DFT results

Compound, Symmetry, Case, Method, Remark, Result, observed
AlScO3, P3m1, "2D sheet, 2-layer slab", MACE-MPA-0+D3(BJ) (machine-learned potential), -, cleavage energy 1.20 J/m², -
wurtzite CdTe, -, -, WC, -, calculated VBM–CBM gap 0.69 eV, "CdTe (P63mc): band gap 1.47 eV (film, UV-Vis absorption)"
CaCuO2Br, Cmmm, -, r2SCANh, -, net spin moment 0.00 μ_B/atom, -
D03 Fe3Ni, -, "(110) face, 6.0-Å-thick slab", PBEsol, -, calculated VBM–CBM gap 0.00 eV, -
B2 YCu, -, -, PBEsol, -, "ρ 6.303 g/cm³; average nearest-neighbor distance ⟨dNN⟩ 2.966 Å; unit-cell edge length a 3.425 Å; ⟨dNN⟩ (Y site, 8-fold coordination) 2.966 Å", "a = 3.476 Å (CsCl type, 298 K)"
Sr2CoH5, P4/nmm, -, HSE06, -, calculated VBM–CBM gap 1.04 eV, -
NaNCO, R3m, "under biaxial strain of +2% in the (0001) plane, other dimensions fixed", HSE06@PBE, -, calculated VBM–CBM gap 5.89 eV, -
Ir6BeSn5B, P-62m, -, r2SCAN, -, ρ 13.58 g/cm³; energy above the convex hull of competing phases 77 meV/atom; cohesive energy of the solid 5.59 eV atom⁻¹; density of states at the Fermi level 0.24 per eV per atom, -
ordered In0.5Al0.5P, P-4m2, -, PBEsol, without LO-TO splitting, highest-frequency Γ mode without LO–TO splitting 422 cm⁻¹, -
Na2AgZnF6, P2_1/c, -, r2SCAN, -, net spin moment 0.00 μ_B/atom, -
TaC2, P6/mmm, on the lattice of TaB2, PBEsol, -, "average nearest-neighbor distance ⟨dNN⟩ 1.997 Å; ⟨dNN⟩ (C site, 3-fold coordination) 1.783 Å", -
MgGeN2, R-3m, "(11-20) surface, 8.9 Å film", HSE06@PBE, -, calculated Eg^dir 1.773 eV, "MgGeN2 (Pna21): band gap 4.28 eV (film, optical transmittance)"
Ba2LuWO6, Fm-3m, -, r2SCAN, -, maximum local moment m_max 0.41 μB; magnetization 0.08 T; ferromagnetic stabilization energy relative to the lowest competing magnetic order 3 meV per magnetic atom, -
Hf2CO, P-3m1, -, PW91, -, calculated VBM–CBM gap 0.00 eV, -
Ta2CSi, Pmm2, -, MACE-MPA-0 (machine-learned potential), -, heat of formation -0.18 eV atom⁻¹, -
Fe2AsI, P4mm, "2D sheet, 4-layer slab", rev-vdW-DF2, -, cleavage energy 0.57 J/m², -
K3Ag2O4, C2/m, -, r2SCAN, -, heat of formation -0.88 eV atom⁻¹, -
HgI2, P-3m1, -, HSE06, -, calculated VBM–CBM gap 2.03 eV, "HgI2 (P42/nmc): band gap 2.15 eV (298 K, direct)"
BeZnS2, P-4m2, -, rSCAN, doubtful: it includes the strain energy of another functional's geometry, ZnS–BeS mixing energy (F-43m endmembers as reference) 34.26 meV/atom, -
LiFeCl4, P-42c, -, r2SCAN+rVV10, -, heat of formation -1.46 eV atom⁻¹, -
V2OF3, P2_1, -, r2SCAN+U, -, maximum local moment m_max 2.00 μB; magnetization 0.83 T; ferromagnetic stabilization energy relative to the lowest competing magnetic order 3.1 meV per magnetic atom, -
CuAlS2, P-4m2, -, HSE06, -, calculated VBM–CBM gap 2.80 eV, "CuAlS2 (chalcopyrite, I-42d): band gap 3.49 eV (300 K, direct, electroreflectance)"
ordered Ga0.5Al0.5P, P-4m2, under biaxial strain of +2.4% in the (110) plane, GFN1-xTB (tight binding), -, average volume per atom 22.4 A^3/atom, -
ZrNbI5, P-1, "gap: HSE06, wavelength: 589, thickness: 500", r2SCAN+D4 with independent particles and HSE06's gap, -, variation of the optical absorption onset with polarisation 0.13 eV; linear absorption coefficient at a wavelength of 589 nm 6.26 per μm; maximum theoretical power conversion efficiency (PCE) of a solar absorber layer 500 nm thick 27.1 %; independent-particle electronic dielectric constant 7.45, -
MgCu2, Fd-3m, -, PBEsol, -, resistivity ρ at 300 K 4.6 uOhm cm, resistivity 5.24 μΩ cm (298 K)
Ca2Pt, Pnma, -, r2SCAN, -, ρ 5.86 g/cm³; energy above the convex hull of competing phases 12 meV/atom; cohesive energy of the solid 4.09 eV atom⁻¹; density of states at the Fermi level 0.32 per eV per atom, -
Ag2InS2I, Cmc2_1, -, a switching path (energies and Berry phases in r2SCAN+rVV10), -, intrinsic coercive field 27.2 MV/cm, -
NiAl7, C2/m, -, PBEsol, -, DOS within ~0.4 eV of EF 0.366 states/eV per atom, -
MgGe2As2S2, P-3m1, -, r2SCAN+rVV10, -, ρ 4.06 g/cm³; cohesive energy of the solid 3.78 eV atom⁻¹, -
SrNi2F6, Fm-3m, -, r2SCAN+U, -, ρ 4.31 g/cm³; energy above the convex hull of competing phases 72 meV/atom, -
LiBF4, P2_1, -, r2SCAN, without LO-TO splitting, highest-frequency Γ mode without LO–TO splitting 1157 cm⁻¹, -
Al2PAs, P3m1, +2.4% biaxial strain in the (11-20) plane, PBE, -, average electron effective mass 0.33 mₑ, -